First-principles data

| compound | symmetry | system | method | remark | result | experiment |
|---|---|---|---|---|---|---|
| tetragonal Cu₃AsSe₄ | I-42m, tetragonal | - | r2SCAN meta-GGA | - | interband part of Im ε(ω) at a photon energy of 3 eV 8.9; interband part of Im ε(ω) at a photon energy of 5 eV 4.7 | - |
| greenockite (cadmium sulfide) | - | F on the S site | HSE06 hybrid DFT | further charges may be stable | (+/0) defect level above the top of the valence band 2.20 eV; (+/0) defect level below the bottom of the conduction band 0.03 eV | CdS (P63mc): defect level below the conduction band 35.1 meV (for F, donor, S site), defect level below the conduction band 35.1 meV (for F, donor) |
| Ti4Pt5Al | P4/mmm | - | r2SCAN meta-GGA | - | interband part of Im ε(ω) at a photon energy of 3 eV 15; interband part of Im ε(ω) at a photon energy of 5 eV 11 | - |
| rutile tin dioxide | P4₂/mnm, tetragonal | - | HSE06 hybrid DFT | - | magnetization M 0.00 μB per atom | - |
| tetragonal lanthanum chromium nitride (La₃Cr₂N₆) | I4/mmm, tetragonal | (0 0 1) face, N termination above La | r2SCAN meta-GGA | - | sphere-integrated magnetisation of the outermost chromium atoms 1.04 μB | - |
| rhombohedral LiC₃O₃N₃H₃Cl | R3m, rhombohedral | - | r2SCAN + spin-orbit coupling | - | hole-band spin splitting 0.00 meV; spin splitting of the conduction band 0.00 meV | - |
| tetragonal rubidium potassium cadmium bromide (RbK₂CdBr₅) | I4/mcm, tetragonal | - | r2SCAN+rVV10 | - | mean atomic volume 33.0 Å^3/atom | - |
| NiAs-type titanium monoselenide | P6₃/mmc, hexagonal | S on the Se site, 1 in 18 | DFT (PBEsol) | - | substitutional energy -0.69 eV | - |
| FeB-type manganese monoboride | - | - | HSE06+D3 | - | mean atomic volume 8.9 Å^3/atom | volume 8.59 Å³/atom (300 K, diffraction) |
| wurtzite GaN | P63mc | V substituting for Ga, 1 in 24 | r2SCAN meta-GGA | - | unit-cell parameter a 3.188 Å; c-axis lattice parameter 5.184 Å; mean dopant-site bond length (CN = 4) 1.980 Å; relative change in mean atomic volume 0.350 % | - |
| monoclinic barium calcium aluminum arsenide (Ba₂CaAl₂As₄) | C2/m, monoclinic | Pm on the Ca site, in the growth that favours it most | r2SCAN+rVV10 with HSE06 band edges | - | formation energy (EF = Eg/2) 0.01 eV | - |
| CuSe2 | Pa-3 | - | r2SCAN meta-GGA | - | wavelength at the reflectance minimum 700 nm; R at the reflectance dip 16 % | - |